{"compound": "fluorite-type lutetium dihydride", "system": "under biaxial strain of +2.25% in the (001) plane", "method": "PET-MAD-S 1.6 (machine-learned potential)", "elastic strain energy [meV/atom]": 6.927, "average in-plane normal stress (+ tensile, − compressive) [GPa]": 4.667}
{"compound": "cubic boron monophosphide", "space_group": "#216", "system": "fixed BAs cell", "method": "PBEsol", "calculated smallest direct gap [eV]": 3.169, "observed": "BP (F-43m): smallest direct gap = 4.25 eV (film, photo- and electroreflectance)"}
{"compound": "orthorhombic B4 Cr1 W2", "space_group": "#71", "method": "r2SCAN", "ΔHf [eV/atom]": -0.34}
{"compound": "monoclinic silver(III) fluoride", "space_group": "#15", "method": "r2SCAN", "crystal density [g/cm3]": 4.73, "energy above the convex hull of competing phases [meV/atom]": 16, "cohesive energy [eV/atom]": 2.52}
{"compound": "A15 Mo3Sn", "method": "isotropic Eliashberg theory in r²SCAN", "Tc (isotropic Migdal–Eliashberg) [K]": 1.3}
{"compound": "rhombohedral Li1 P1 Sn1", "space_group": "#166", "method": "r2SCAN", "static dielectric constant κ": 27.6}
{"compound": "hexagonal Br2 Cu2 La3", "space_group": "#187", "method": "r2SCAN", "shear modulus G [GPa]": 14, "tensile modulus [GPa]": 38}
{"compound": "CV2", "space_group": "P-3m1", "system": "+2.25% biaxial strain in the (0001) plane", "method": "GFN1-xTB (tight binding)", "elastic strain energy [meV/atom]": 10.28, "average in-plane normal stress (+ tensile, − compressive) [GPa]": 5.825}
{"compound": "tetragonal Ca4 Na1 S12 Ta3", "space_group": "#122", "method": "r2SCAN", "ΔHf [eV/atom]": -1.60}
{"compound": "orthorhombic Ag1 Al1 Cd2 Te4", "space_group": "#25", "system": "I atom occupying a Te lattice site (next to 1 Ag, 1 Al and 2 Cd), 1 out of 16", "method": "PBE+D4", "DOS near EF (about ±0.4 eV) [states/eV per atom]": 0.086}
{"compound": "(01-12) rhombohedral Hg1 Mg1 O2 surface", "space_group": "#166", "method": "r²SCAN+rVV10", "surface ionization potential (IP) [eV]": 6.09}
{"compound": "Ga2OSe2", "space_group": "P-3m1", "method": "r²SCAN+rVV10", "ΔHf [eV/atom]": -1.04}
{"compound": "orthorhombic Mo1 O7 Te2", "space_group": "#31", "method": "r²SCAN+D4", "volume [Å³ per atom]": 15.9, "observed": "Mo1 O7 Te2 (P21/c): volume = 14.65 Å³/atom (diffraction)"}
{"compound": "trigonal S1 Se1 Zr1", "space_group": "#156", "system": "isolated sheet, 3-layer-thick film", "method": "MACE-MPA-0+D3(BJ) (machine-learned potential)", "cleavage energy Ecl [J m-2]": 0.45}
{"compound": "orthorhombic Al6 Fe4 Ga2 Gd1", "space_group": "#71", "system": "double counting: fixed, kelvin: 600", "method": "PBEsol+DMFT at 600 K with a fixed double counting", "magnetic-ion contribution to the states at the poorer edge of the DMFT gap (0 if there is no gap or a wide band sets it) [%]": 0.0}
{"compound": "monoclinic F3 Li3 O3 W1", "space_group": "#8", "method": "r2SCAN", "net magnetic moment μ [Bohr magnetons per atom]": 0.00}